Compound & Space group & Functional & Volume per atom [Å3/atom] & lab value \\
\hline
ThU$_{3}$Re$_{8}$ & Cm, #8 & r²SCAN & 18.6 & - \\
RaSr$_{4}$ & I4/m, #87 & r²SCAN & 59.9 & - \\
α-Bi$_{2}$O$_{3}$ & P2$_{1}$/c, #14 & r²SCAN & 16.7 & volume 16.51 Å³/atom (diffraction) \\
Ni$_{2}$AuF$_{6}$ & C2/m, #12 & r²SCAN+U & 12.9 & - \\
defect chalcopyrite HgAl$_{2}$S$_{4}$ & - & LDA & 21.3 & volume 22.07 Å³/atom (diffraction) \\
NaNiCoF$_{6}$ & Cm, #8 & r²SCAN+U & 12.3 & - \\
AlB2-type ZrB$_{2}$ & P6/mmm, #191 & PW91 & 10.2 & volume 10.18 Å³/atom (diffraction) \\
Si$_{2}$O$_{3}$I$_{2}$ & P321, #150 & r²SCAN+rVV10 & 27.1 & - \\